Computed values

According to DFT (r2SCAN), C1 Cs3 O8 V1 (space group Cm) has a mean Bader basin volume (Cs) of 35.8 Å³, a mean Bader basin volume (V) of 6.5 Å³, a mean Bader basin volume (C) of 3.6 Å³ and a mean Bader basin volume (O) of 15.8 Å³.
According to r2SCAN+rVV10 with HSE06 band edges, WSe2/ZrNCl bilayer has an electron barrier from the lower sheet into the upper of 1.02 eV.
At the DFT (r2SCAN) level, Zn4P6ON12 (space group I-43m) (at 300 K) shows a median speed (heat carriers) of 4.1 km/s.
At the r2SCAN+rVV10 shifted to the HSE06 gap level, Nb2 S3 Te1 (space group Pm) shows a computed onset above band gap of 0.05 eV, an onset of direct absorption at 10 per μm of 0.63 eV, a direct absorption at 589 nm of 11 per μm and an efficiency of an ideal solar cell 0.5 μm thick by direct absorption of 16.4 %.
At the an optimally tuned hybrid (PBE-based, with a spin-orbit correction) level, BaO (space group I-43d) shows a computed excess of the least direct gap over the band gap, by the optimally tuned hybrid of 0.00 eV.
According to r2SCAN + spin-orbit coupling, Fe8 Hf3 Y1 (space group R3m) has a magnetic anisotropy constant of 0.98 MJ/m³, a magnetic anisotropy energy of 0.14 meV per magnetic atom, a magnetic anisotropy field of 2.6 T, a magnetic hardness parameter of 1.18, a bound on the energy product of 175 kJ/m³ and a spin magnetisation of 0.94 T.
According to rVV10, Bi4 Hg1 In4 Se1 (space group R3m) (remark: doubtful: it includes the strain energy of another functional's geometry) has an energy of formation of 0.0 eV/atom.
At the DFT-PBEsol level, Na2 Pt1 S2 (space group Immm) (uniaxial strain ∥ [010]: -1.6%) shows a computed band gap of 0.6 eV.
According to DFT (r2SCAN), Al3 Ga1 O4 (space group P1) (uniaxial strain ∥ [001]: -2.4%) has a lattice constant a of 5.034 Å, a lattice constant b of 5.034 Å, a lattice constant c of 5.515 Å, a density of 3.039 g/cm³, a mean distance to the nearest neighbour of 1.800 Å and a shortest distance from Ga to its first shell of neighbours of 1.925 Å.
According to DFT (r2SCAN), BaCaPd2Zn2 (space group P-3m1) has an absorption of a small sphere in water (400 to 700 nm) of 27 μm²/μm³ and an absorption of a small sphere in water (700 to 1350 nm) of 6.5 μm²/μm³.
According to DFT (r2SCAN), O7 P2 Sn1 (space group P-1) has a highest phonon frequency of 1284 cm-1, a highest longitudinal phonon frequency at gamma of 1284 cm-1, a mean phonon frequency of 525 cm-1, a Debye temperature of the mean phonon frequency of 1008 K, a widest phonon gap of 215 cm-1 and a zero point energy of 97.7 meV/atom.
According to DFT (r2SCAN), Ba8 O15 (space group I4mm) has an electronic permittivity by r2SCAN of 3.42.
According to r2SCAN with HSE06 band edges, an interstitial copper atom in cuprite-type Ag2O has a transition level above valence band (+1/0) of 0.99 eV and a transition level below conduction band (+1/0) of 0.15 eV.
According to r2SCAN+rVV10, Br9 Cd2 Cs3 Cu1 (space group P-3m1) has a net moment of 0.0 μB/atom.
At the r2SCAN+rVV10 level, BeBr2 (space group Ibam) shows an electron mass (along c) of 0.49 m_e, an electron mass (along a) of 0.54 m_e and an electron mass (along b) of 0.63 m_e.
At the DFT-PBEsol level, Ga1 Zr2 (space group I4/mcm) shows a volume of 20 Å³/atom. As measured, it has a volume of 20.39 Å³/atom (diffraction).
According to r2SCAN+U, Co4 Cu3 O12 Tl1 (space group Im-3) has an energy of formation of -0.9 eV/atom.
According to r2SCAN+rVV10, La1 O1 Sb1 Te2 (space group P4/nmm) has a mean Bader charge (La) of 2.02 e, a mean Bader charge (Sb) of 0.59 e, a mean Bader charge (O) of -1.36 e and a mean Bader charge (Te) of -0.63 e.
According to r2SCAN+rVV10 with HSE06 band edges, the cubic C (100)/Ba2ZnSb2 (010) heterointerface has a valence offset (film less substrate) of -1.06 eV and a conduction offset (film less substrate) of 3.63 eV.
According to DFT (r2SCAN), amorphous Zr58Pd8N34 (at.%) (remark: a learned potential made the glass; some cells are partly ordered) has a harmonic heat capacity (500 K) of 0.355 J/(g K) and a harmonic heat capacity (600 K) of 0.361 J/(g K).
According to r2SCAN+rVV10, C34H24Cl2O6 (space group P-1) has a distance to the next valence band of 0.02 eV.
At the DFT (r2SCAN) level, Ba3 Mg1 O9 Ti1 W1 (space group P63mc) shows a mean Bader charge (Ba) of 1.61 e, a mean Bader charge (Mg) of 1.77 e, a mean Bader charge (Ti) of 2.24 e, a mean Bader charge (W) of 3.07 e and a mean Bader charge (O) of -1.32 e.
At the DFT (r2SCAN) level, Ge2 Hf1 Pt4 Sc1 (space group Amm2) shows a field gradient Vzz (Sc) of 1.94 ×10²¹ V/m², a field gradient's asymmetry (Sc) of 0.55, a quadrupole coupling size (Sc) of 10.3 MHz, a highest NQR line (Sc) of 2.14 MHz and a field gradient's asymmetry (Hf) of 0.37.
At the DFT (r2SCAN) level, Sr2MnPt3Ga4 (space group P-4m2) shows a quadrupole coupling size (Mn) of 12.2 MHz and a highest NQR line (Mn) of 3.57 MHz.
According to Boltzmann equation in r2SCAN, Ca3 Ge1 O5 (space group P63mc) has a share of the lattice thermal conductivity that is tunnelling between modes at 300 K by the Boltzmann equation in r2SCAN of 11.14 %, a ratio of the lattice thermal conductivity in r2SCAN at 300 K in the best direction to that in the worst of 1.03, a lattice thermal conductivity in r2SCAN at 300 K in the worst direction of 4.26 W/(m K), a mean width of the phonons, as a share of their frequency, in r2SCAN at 300 K of 2.6 % and a mean lattice thermal conductivity at 300 K by the Boltzmann equation in r2SCAN of 4.34 W/(m K).
According to DFT (r2SCAN), N2 Sb1 Sc4 Sn1 (space group P-6m2) has an electrons per atom (filled shells, Sb 5s) of 1.6, a band centre from the Fermi level (filled shells, Sb 5s) of -10.15 eV, an electrons per atom (filled shells, Sb 5p) of 3.6, a band centre from the Fermi level (filled shells, Sb 5p) of -3.74 eV, an electrons per atom (filled shells, N 2p) of 4.2 and a band centre from the Fermi level (filled shells, N 2p) of -4.38 eV.
According to PBEsol+DMFT, Co1 Ir1 O8 Sb2 (space group P-1) (+1.5% equibiaxial strain in (010)) has a largest lasting moment of a d shell in the paramagnet of 0.201 μB, a largest instantaneous moment of a d shell of 1.297 μB and a mass enhancement of the quasiparticles of 1.085.
At the r2SCAN+rVV10 level, ZrHTeCl (space group R3m) shows a computed least direct gap with spin-orbit coupling of 1.95 eV.
At the r2SCAN+U level, Cs1 Cu1 O1 (space group Ibca) shows a shear modulus of 8 GPa and a Young's modulus of 22 GPa.
At the DFT (r2SCAN) level, Ir2 La1 Ta2 (space group I4/mmm) shows a volume of 21 Å³/atom.
According to DFT (r2SCAN), Al10 C10 Ca4 Mg1 (space group P3m1) has an energy of formation of -0.3 eV/atom.
According to r2SCAN+rVV10, C9H8CuN4O3 (space group P-1) has a shear modulus of 7.7 GPa, a Young's modulus of 19.9 GPa, a Poisson ratio of 0.29, a density of 1.81 g/cm³, a hydrostatic bulk modulus of 12.6 GPa and a universal anisotropy index of 4.0.